r2SCAN gives Nb2VB6 (P6/mmm) a modulus of rigidity of 224 GPa and a modulus of elasticity of 536 GPa. r2SCAN gives NbLaSr2O6 (C2/m, No. 12) a modulus of rigidity of 46.8 GPa, a modulus of elasticity of 126 GPa, a Poisson's ratio ν of 0.34, a density ρ of 5.50 g/cc, a bulk modulus (K) of 131 GPa and a universal anisotropy of 2.1. r2SCAN predicts that Ga3ZnY3 (C2/m, No. 12) has a modulus of rigidity of 53.8 GPa, a modulus of elasticity of 130 GPa, a Poisson's ratio ν of 0.21, a density ρ of 5.82 g/cc, a bulk modulus (K) of 75.6 GPa and a universal anisotropy of 0.14. r2SCAN gives Ag4TeSe2 (C2/m, No. 12) a modulus of rigidity of 12 GPa and a modulus of elasticity of 32 GPa. r2SCAN gives ordered Hf0.5Zr1.5Ge (Fmm2, No. 42) a modulus of rigidity of 93.5 GPa, a modulus of elasticity of 226 GPa, a Poisson's ratio ν of 0.21, a density ρ of 8.34 g/cc, a bulk modulus (K) of 130 GPa and a universal anisotropy of 0.11. r2SCAN gives Sn3Fe2Mn (Cmmm, No. 65) a modulus of rigidity of 52 GPa. r2SCAN gives Ni3CoSi4 (Pm, No. 6) a modulus of rigidity of 91 GPa and a modulus of elasticity of 236 GPa. r2SCAN gives Y2Mo3O12 (P-421m) a modulus of rigidity of 33.2 GPa, a modulus of elasticity of 85.2 GPa, a Poisson's ratio ν of 0.28, a density ρ of 3.81 g/cc, a bulk modulus (K) of 65.7 GPa and a universal anisotropy of 0.04. In the lab, it shows a density of 4.79 g/cm³ (tetragonal). r2SCAN gives Os2Zr (P63/mmc, No. 194) a modulus of rigidity of 97 GPa and a modulus of elasticity of 262 GPa. r2SCAN predicts that fcc Fe23B6 has a modulus of rigidity of 90 GPa and a modulus of elasticity of 234 GPa. r2SCAN gives AuRuBa6 (R-3, No. 148) a modulus of rigidity of 7.3 GPa, a modulus of elasticity of 18.5 GPa, a Poisson's ratio ν of 0.26, a density ρ of 4.69 g/cc, a bulk modulus (K) of 12.6 GPa and a universal anisotropy of 0.79. r2SCAN+U predicts that magnesium ferrite (MgFe2O4) (Cmcm, No. 63) has a modulus of rigidity of 82.3 GPa, a modulus of elasticity of 216 GPa, a Poisson's ratio ν of 0.31, a density ρ of 4.86 g/cc, a bulk modulus (K) of 190 GPa and a universal anisotropy of 1.6. When MgFe2O4 (alloy, Fd-3m) is measured, the shear modulus is 80.1 GPa (ultrasonics at 300 MPa). When MgFe2O4 (spinel, Fd-3m) is measured, the density is 4.52 g/cm³ (X-ray density) and the bulk modulus is 170.5 GPa (300 K, powder XRD equation of state). r2SCAN predicts that Ga2AgMg5 (Pbam, No. 55) has a modulus of rigidity of 18.9 GPa, a modulus of elasticity of 50.5 GPa, a Poisson's ratio ν of 0.34, a density ρ of 3.96 g/cc, a bulk modulus (K) of 52.4 GPa and a universal anisotropy of 1.7. r2SCAN predicts that V3TiAl2O8 (R-3m, No. 166) has a modulus of rigidity of 90 GPa and a modulus of elasticity of 237 GPa. r2SCAN gives AlMn6ScGe5 (P-6m2, No. 187) a modulus of rigidity of 96 GPa and a modulus of elasticity of 228 GPa. r2SCAN+U predicts that K2CoF6 (Fm-3m) has a modulus of rigidity of 11.8 GPa, a modulus of elasticity of 30.6 GPa, a Poisson's ratio ν of 0.29, a density ρ of 3.18 g/cc, a bulk modulus (K) of 24.8 GPa and a universal anisotropy of 0.10. r2SCAN gives gamma-molybdenum monocarbide a modulus of rigidity of 254 GPa and a modulus of elasticity of 618 GPa. r2SCAN gives SrZr(PO4)2 (P-3m1) a modulus of rigidity of 45.4 GPa, a modulus of elasticity of 114 GPa, a Poisson's ratio ν of 0.26, a density ρ of 3.63 g/cc, a bulk modulus (K) of 71.9 GPa and a universal anisotropy of 1.3. r2SCAN predicts that Sr2Al (C2/m) has a modulus of rigidity of 11.6 GPa, a modulus of elasticity of 29.0 GPa, a Poisson's ratio ν of 0.25, a density ρ of 2.65 g/cc, a bulk modulus (K) of 18.9 GPa and a universal anisotropy of 1.0. r2SCAN predicts that ordered ScGa0.2Al0.8 (P4/mmm, No. 123) has a modulus of rigidity of 44.1 GPa, a modulus of elasticity of 112 GPa, a Poisson's ratio ν of 0.27, a density ρ of 3.51 g/cc, a bulk modulus (K) of 81.5 GPa and a universal anisotropy of 6.6. r2SCAN gives Zn5Y4Ba (P4/mmm, No. 123) a modulus of rigidity of 30.5 GPa, a modulus of elasticity of 76.9 GPa, a Poisson's ratio ν of 0.26, a density ρ of 5.59 g/cc, a bulk modulus (K) of 53.5 GPa and a universal anisotropy of 0.37. r2SCAN predicts that Zr2Cr2Si2C (C2/m) has a modulus of rigidity of 94.1 GPa, a modulus of elasticity of 235 GPa, a Poisson's ratio ν of 0.25, a density ρ of 5.83 g/cc, a bulk modulus (K) of 156 GPa and a universal anisotropy of 0.40. r2SCAN gives ZrNiSi (Pnma) a modulus of rigidity of 108 GPa, a modulus of elasticity of 267 GPa, a Poisson's ratio ν of 0.24, a density ρ of 6.63 g/cc, a bulk modulus (K) of 173 GPa and a universal anisotropy of 0.14. r2SCAN gives La2CaGeN (P4/mmm, No. 123) a modulus of rigidity of 46.5 GPa, a modulus of elasticity of 115 GPa, a Poisson's ratio ν of 0.24, a density ρ of 5.53 g/cc, a bulk modulus (K) of 72.8 GPa and a universal anisotropy of 0.19. r2SCAN+U predicts that Mn3Cs2S4 (Ibam, No. 72) has a modulus of rigidity of 16 GPa and a modulus of elasticity of 41 GPa. r2SCAN+rVV10 predicts that C6H4Ag2N8 (Pna21, No. 33) has a modulus of rigidity of 8.0 GPa, a modulus of elasticity of 21.8 GPa, a Poisson's ratio ν of 0.37, a density ρ of 3.06 g/cc, a bulk modulus (K) of 22.7 GPa and a universal anisotropy of 5.2. r2SCAN predicts that CaMg7Si8O24 (P1) has a modulus of rigidity of 70 GPa and a modulus of elasticity of 172 GPa. r2SCAN gives In3Pt6Ca13Ba2 (C2/m, No. 12) a modulus of rigidity of 18 GPa and a modulus of elasticity of 47 GPa. r2SCAN gives Ni6HfSc5 (Immm, No. 71) a modulus of rigidity of 49.6 GPa, a modulus of elasticity of 131 GPa, a Poisson's ratio ν of 0.32, a density ρ of 6.68 g/cc, a bulk modulus (K) of 122 GPa and a universal anisotropy of 0.00. r2SCAN+rVV10 predicts that C2H8Cl6CuNZr (P21/c, No. 14) has a modulus of rigidity of 7.6 GPa, a modulus of elasticity of 19.9 GPa, a Poisson's ratio ν of 0.30, a density ρ of 2.46 g/cc, a bulk modulus (K) of 16.1 GPa and a universal anisotropy of 1.2. r2SCAN predicts that ScGaAl2O6 (Pna21) has a modulus of rigidity of 93 GPa and a modulus of elasticity of 242 GPa. r2SCAN predicts that CaAgF4 (I41/a) has a modulus of rigidity of 25.3 GPa, a modulus of elasticity of 67.4 GPa, a Poisson's ratio ν of 0.33, a density ρ of 4.57 g/cc, a bulk modulus (K) of 53.5 GPa and a universal anisotropy of 1.6.